Simulation summary

Formula	Symmetry	System	measured	Functional	Remark	Result
CaMg<sub>15</sub>In<sub>4</sub>	P4/mmm	-	-	r²SCAN	-	Bader partial charge averaged over Ca sites 1.16 e; Bader partial charge averaged over Mg sites 0.81 e; Bader partial charge averaged over In sites -3.32 e
Ba<sub>2</sub>Ta<sub>2</sub>O<sub>7</sub>	Imma	conduction electrons	-	r2SCAN + spin-orbit coupling	-	Seebeck coefficient at room temperature and a carrier concentration of 1e+18 cm⁻³ -452 μV K⁻¹; Seebeck coefficient at room temperature and a carrier concentration of 1e+19 cm⁻³ -259 μV K⁻¹; Seebeck coefficient at room temperature and a carrier concentration of 1e+20 cm⁻³ -102 μV K⁻¹; Seebeck coefficient at room temperature and a carrier concentration of 1e+21 cm⁻³ -44 μV K⁻¹
Li<sub>3</sub>Rh<sub>3</sub>GeO<sub>8</sub>	R-3m	-	-	r2SCAN + spin-orbit coupling	-	spin splitting ΔE<sub>VB</sub> 0.00 meV; VB spin-splitting coefficient α 0.00 eV Å; spin splitting of the conduction band 0.00 meV; spin-splitting coefficient α for conduction electrons 0.00 eV Å
NaMgMoF<sub>6</sub>	P-31c	-	-	HSE06	-	calculated bandgap energy 4.58 eV
SrPd<sub>2</sub>Ag<sub>4</sub>	I4/mmm	-	-	r²SCAN	-	400–700 nm absorption cross section per volume of a sphere in water in the small-particle limit 26 μm²/μm³; 700–1350 nm absorption cross section per volume of a sphere in water in the small-particle limit 5.0 μm²/μm³
Na<sub>5</sub>P<sub>3</sub>O<sub>10</sub>	C2/c	-	-	r²SCAN	-	hole effective mass along the b axis 4.8 m_0
C<sub>8</sub>H<sub>18</sub>N<sub>2</sub>S	P-1	-	-	r2SCAN+rVV10	-	V<sub>zz</sub>(S) -12.9 ×10²¹ V/m²; asymmetry parameter η of the S EFG tensor 0.28; magnitude of C<sub>Q</sub>(S) 21.7 MHz; highest S NQR frequency 11.0 MHz
Ba<sub>4</sub>LaSe<sub>5</sub>	I4/mmm	-	-	r2SCAN+rVV10	-	stiffness matrix element C<sub>11</sub> 78.2 GPa; stiffness matrix element C<sub>12</sub> 47.0 GPa; stiffness matrix element C<sub>13</sub> 13.5 GPa; stiffness matrix element C<sub>33</sub> 108 GPa; stiffness matrix element C<sub>44</sub> 16.6 GPa; stiffness matrix element C<sub>66</sub> 49.1 GPa
Ta5Ge3B	P63/mcm	-	-	r2SCAN+rVV10	-	photon-energy span of the hyperbolic band 0.00 eV; chroma C* 4; L* 78; a* (+ red, − green) 0.00; yellowness (b*) 4; lowest principal plasma energy 3.44 eV
Y<sub>6</sub>Zn<sub>5</sub>Ge	Cmmm	-	-	r²SCAN	-	shear modulus G 39.1 GPa; modulus of elasticity in tension 98.5 GPa; Poisson ratio (ν) 0.26; ρ 5.73 g/cc; bulk modulus −V(∂P/∂V) 68.1 GPa; universal anisotropic index 0.35
CdTe	P3m1	-	CdTe (F-43m): volume = 34.01 Å³/atom (diffraction)	PBEsol	-	volume per atom 34.2 Å3/atom
NbP<sub>2</sub>Se<sub>7</sub>	Cmce	-	-	r2SCAN+rVV10	-	volume per atom 26.0 Å3/atom
InCrF<sub>6</sub>	C2/m	-	-	HSE06	-	calculated bandgap energy 5.28 eV
HfPbSe<sub>3</sub>Te	P3m1	+1.6% biaxial strain in the (0001) plane	-	LDA	-	calculated bandgap energy 0.00 eV
LaCoRhGa<sub>2</sub>	P2<sub>1</sub>/m	-	-	r²SCAN	metallic, and in good metals electrons carry most of the heat	bulk/shear modulus ratio 2.40; longitudinal sound velocity 4.30 km s⁻¹; transverse sound velocity 2.22 km s⁻¹; average sound velocity 2.49 km s⁻¹; T<sub>Debye</sub> 283 K; minimum phonon thermal conductivity 0.71 W/m·K
NdCu4Ag	No. 216	-	-	r²SCAN	-	interband ε<sub>2</sub> at 3 eV 10; interband ε<sub>2</sub> at 5 eV 7.2
Pd<sub>0.5</sub>Ir<sub>0.5</sub>Ge	Pnma	random solid solution	-	r²SCAN	-	ΔH<sub>mix</sub> -40.2 meV/atom; Ω (regular solution model) -0.321 eV per shared site; ρ 11.67 g/cc; relative excess volume V^E/V<sub>Vegard</sub> -0.6 %
Ba<sub>2</sub>AlAsSe<sub>5</sub>	Pnma	-	-	r2SCAN+rVV10	-	valence-band separation E<sub>v1</sub> − E<sub>v2</sub> 0.00 eV
CsRbSrI<sub>4</sub>	I4mm	-	-	r2SCAN+rVV10	-	E_above_hull 72 meV/atom; cohesive energy 3.12 eV atom⁻¹; ρ 3.63 g/cc; ΔE<sub>f</sub> with SOC -1.765 eV atom⁻¹
Mg<sub>3</sub>ZnO<sub>4</sub>	Pm-3m	conduction electrons	-	r2SCAN + spin-orbit coupling	-	Seebeck coefficient at 600 K and a carrier concentration of 1e+18 cm⁻³ -430 μV K⁻¹; Seebeck coefficient at 600 K and a carrier concentration of 1e+19 cm⁻³ -238 μV K⁻¹; Seebeck coefficient at 600 K and a carrier concentration of 1e+20 cm⁻³ -84 μV K⁻¹
SrPtZn	P-6m2	-	-	PBEsol	-	wavenumber of the lowest-lying optical phonon at the Brillouin zone centre (negative if imaginary) 88.27 cm^-1; phonon-limited in-plane resistivity ρ<sub>ab</sub> at room temperature 9.194 micro-ohm cm; e-ph resistivity at room temperature (I ∥ c) 22.56 micro-ohm cm; electron-phonon coupling constant λ 0.244; electron mean free path at room temperature 14.74 nm
Li<sub>7</sub>TcO<sub>6</sub>	R3	-	-	r²SCAN	-	volume per atom 8.9 Å3/atom
LaFeRuSi<sub>2</sub>	I-4m2	-	-	r²SCAN	-	shear modulus G 63.1 GPa; modulus of elasticity in tension 161 GPa; Poisson ratio (ν) 0.27; ρ 6.72 g/cc; bulk modulus −V(∂P/∂V) 116 GPa; universal anisotropic index 1.1
MgZr<sub>2</sub>Rh<sub>4</sub>Zn	R-3m	-	-	r²SCAN	-	V<sub>zz</sub>(Mg) 0.01 ×10²¹ V/m²; V<sub>zz</sub>(Zr) 0.10 ×10²¹ V/m²; asymmetry parameter η of the Zr EFG tensor 0.00; magnitude of C<sub>Q</sub>(Zr) 0.437 MHz; highest Zr NQR frequency 0.131 MHz; V<sub>zz</sub>(Zn) -0.07 ×10²¹ V/m²
2H-BaNiO3	-	vacant O site	-	r2SCAN with HSE06 band edges	-	zero-phonon line for hole capture in charge state 0 1.80 eV; Franck-Condon shift d<sub>FC</sub> for capture of a hole by a center of charge 0 0.60 eV; average phonon energy for hole capture in charge state 0 52 meV; lower bound on the electron–phonon coupling strength (Huang–Rhys S) for hole capture at defect charge 0 11.6; ΔE<sub>b</sub> (classical, nonradiative hole capture, q = 0) 0.60 eV; luminescence band maximum for radiative capture of a hole by the defect with charge 0 1.20 eV
Sc<sub>5</sub>MgIr<sub>6</sub>	Immm	-	-	r²SCAN	-	stiffness matrix element C<sub>11</sub> 294 GPa; stiffness matrix element C<sub>12</sub> 124 GPa; stiffness matrix element C<sub>13</sub> 110 GPa; stiffness matrix element C<sub>22</sub> 277 GPa; stiffness matrix element C<sub>23</sub> 124 GPa; stiffness matrix element C<sub>33</sub> 294 GPa
MgZn<sub>3</sub>O<sub>4</sub>	Cm	-	-	r²SCAN	-	E_above_hull 25 meV/atom; cohesive energy 4.13 eV atom⁻¹; ρ 5.00 g/cc
CsCl-type CsBr	-	-	electronic permittivity = 2.78 (CsCl structure, 290 K), refractive index = 1.667 (at 5000 nm)	r2SCAN and r2SCAN+rVV10	-	high-frequency dielectric constant ε<sub>∞</sub> 2.95; ionic dielectric constant 3.49; optical refractive index 1.72; Δn 0.000; below-bandgap Fresnel reflectance 0.070; electronic polarisability 7.26 Å³ per formula unit
LiCo<sub>2</sub>O<sub>4</sub>	P2/m	-	-	r2SCAN+U shifted to the HSE06 gap	-	long-wavelength limit of the optical refractive index n<sub>∞</sub> 2.49; high-frequency dielectric constant ε<sub>∞</sub> 6.20; real part of the complex refractive index at 589 nm 2.72; long-wavelength birefringence 0.453; Δn at 589 nm 0.581; threshold energy for direct absorption of 1 per micrometer 2.51 eV
HfO<sub>2</sub>	Pmn2<sub>1</sub>	no spin	HfO2 (phase not stated): formation enthalpy = -271 kcal/mol (298 K)	r²SCAN	-	formation energy per atom -3.76 eV atom⁻¹
BiAsSe	Pnma	-	-	r2SCAN+rVV10	-	per-axis rms displacement of Bi atoms from equilibrium at 298 K 0.115 Å; per-axis rms displacement of As atoms from equilibrium at 298 K 0.111 Å; per-axis rms displacement of Se atoms from equilibrium at 298 K 0.109 Å
Rb<sub>2</sub>LiSbF<sub>6</sub>	Fm-3m	-	-	r²SCAN	-	electron effective mass m* 2.10 m_0